Calculated properties

When RbCaTaS4 (P21/m) is calculated with r2SCAN, the r2SCAN gap without the coupling is 2.76 eV.

We ran HSE06 on Ti substituting for Zn in ZnO2 (Pa-3) (1 in 8) and found that its calculated widest gap near the Fermi level is 2.792 eV and its calculated gap between filled and empty levels is 2.792 eV. As measured, ZnO2 (Pa-3) has a band gap of 4.6 eV (nanostructure, optical absorption).